monoclinic AgRbBr₃Cl (space group C2) was studied in r²SCAN+rVV10, where its density equals 4.22 g/cm³, its energy above competing phases equals 59 meV/atom and its cohesive energy equals 2.53 eV/atom.

monoclinic Tl₂K₂SiTe₄ (space group C2/c) was studied in r2SCAN meta-GGA, where its magnetic moment equals 0.00 μB per atom.

Within r2SCAN meta-GGA, AcCdInO4 (space group Pnma) is found to have a formation energy of -2.23 eV per atom.

Within DFT (PBE), hexagonal Cu₃Al (space group P6̄m2) is found to have a calculated band gap of 0.00 eV.

NaAsF6 (space group Cm) was studied in HSE06 hybrid DFT, where its calculated least direct gap equals 8.15 eV.

Within DFT (PBE), trigonal BiTlF₄ (space group P3₁21) is found to have a magnetic moment of 0.00 μB per atom.

tetragonal Mn₄Tl₃F₁₃ (space group I4/mmm) was studied in r2SCAN meta-GGA, where its density equals 6.45 g/cm³, its cohesive energy equals 4.09 eV/atom and its states at Fermi level equals 0.075 per eV per atom.

Within HSE06 hybrid DFT, tetragonal PbCs₂ClF₃ (space group I4mm) is found to have a calculated least direct gap of 4.50 eV.

Within DFT (PBEsol), wulfenite (PbMoO4) (space group I41/a) is found to have an elastic Debye temperature of 267.9 K. In experiments on PbMoO4 (I41/a), the Debye temperature is 190 K (scheelite, from elastic constants).

Within DFT (PBE), CsCoI3 (space group P63/mmc) is found to have a density of 4.75 g/cm³, an energy above competing phases of 75 meV/atom and a cohesive energy of 2.57 eV/atom.

Within r2SCAN meta-GGA, rhombohedral Tl₂Na₃ (space group R3̄m) is found to have a magnetic moment of 0.00 μB per atom.

bcc Mo was studied in DFT (PBE), where its volume equals 15.8 Å³ per atom. In experiments on it, the volume is 15.58 Å³/atom (diffraction).

Within vdW-DF3-opt2, AgAu3O4 (space group C2/m) is found to have a magnetic moment of 0.00 μB per atom.

CsKMg2F6 (space group Pm-3m) was studied in r²SCAN, at 300 K with vibrations, where its volume at 300 K with vibrations by r2SCAN equals 14.03 Å³ per atom.

hexagonal In₂ZnS₄ (space group P3m1) was studied in evGW0, where its calculated band gap equals 1.61 eV. Experimentally, In2ZnS4 (phase not stated) has an optical gap of 2.47 eV (powder, direct Tauc plot, sample DI-120 prepared at 120 C, diffuse reflectance).

orthorhombic IrScGe (space group Pnma) was studied in r2SCAN meta-GGA, where its bulk modulus equals 166 GPa.

Within PBEsol, at 300 K with vibrations, Ti2CH (space group P3m1) is found to have a volume at 300 K with vibrations by PBEsol of 10.20 Å³ per atom.

Within r2SCAN meta-GGA, monoclinic FeMnBaKS₄ (space group C2) is found to have a magnetic moment of 0.00 μB per atom.

Within r2SCAN meta-GGA, cubic In₂Cu (space group Fm3̄m) is found to have a logarithmic mean energy of the phonons that couple in r2SCAN of 11.8 meV and a product of λ and the phonons' mean square energy in r2SCAN of 61 meV².

trigonal ordered In₀.₅Ga₀.₅Se (space group P3̄m1) was studied in PBE+D3(BJ), where its formation energy equals -0.49 eV per atom.

Within DFT (PBEsol), tetragonal VTi₂C₂N (space group I4mm) is found to have a volume of 9.3 Å³ per atom.

Within rVV10, trigonal InAg₂Au (space group P3m1) is found to have a volume of 19.9 Å³ per atom.

Within r²SCAN+rVV10, CrCl2 (space group Pnnm) is found to have a density of 3.07 g/cm³, an energy above competing phases of -32 meV/atom and a cohesive energy of 3.57 eV/atom. In experiments on it, the density is 2.88 g/cm³ (298 K) and the cohesive energy is 3.58 eV per atom (heats of formation).

Within HSE06+D3, tetragonal AlAuCl₄ (space group P4̄2c) is found to have a calculated least direct gap of 3.79 eV, a density of 3.81 g/cm³ and an energy above competing phases of 117 meV/atom.